formula, space group, system, theory, remark, theoretical Eg [eV], experiment
AgVO2(IO3)2, Pccn, -, r2SCANh, -, 2.46, -
Y8Zn2In, C2/m, -, r²SCAN, -, 0.00, -
monoclinic AgAuO₄Pt, "P2/m, no. 10", -, HSE, -, 0.68, -
(100)-oriented tetragonal AlNbO₄ surface, "I4₁md, no. 109", 9.7 Å thick layer, HSE, -, 3.44, -
Ag2HgGeSe2S2, C2, -, r2SCAN+rVV10, -, 0.51, -
(112̄0)-oriented trigonal CrF₆Mg surface, "P312, no. 149", 7.2 Å thick layer, HSE, -, 0.58, -
tetragonal BiCoO₆Sb, "P4₂nm, no. 102", -, HSE, -, 0.49, -
orthorhombic N₈Si₅Sr₂, "Pmn2₁, no. 31", -, HSEsol, -, 4.44, "band gap 4.68 eV (orthorhombic, powder, diffuse reflection spectroscopy)"
tetragonal CuInSb, "I4mm, no. 107", -, rev-vdW-DF2, -, 0.00, -
BeHfSi, P63/mmc, "(11-20) surface, 5.5 Å film", HSE, -, 0.00, -
orthorhombic AuKO₂, "Cmcm, no. 63", -1.5% isotropic strain within the (001) plane, DSH, -, 5.17, -
tetragonal BaLa₂O₅Zn, "I4/mcm, no. 140", -, HSE, -, 4.66, "optical gap 4.7 eV (roughly, from a Tauc plot for an indirect gap, at an unstated temperature, by diffuse reflectance, on a powder)"
TaPd2Au, I4/mmm, -, PBEsol+DMFT, -, 0.00, -
orthorhombic Cu₃Zr, "Pmmn, no. 59", -, r²SCAN, -, 0.00, -
α-O₅V₂, -, -, DD-RSH-CAM, -, 4.61, "optical gap 2.2 eV (orthorhombic, single crystal, optical absorption edge)"
monoclinic Ga₄La₃NdO₁₂, "Pm, no. 6", -, HSE, 4f levels left out, 5.47, -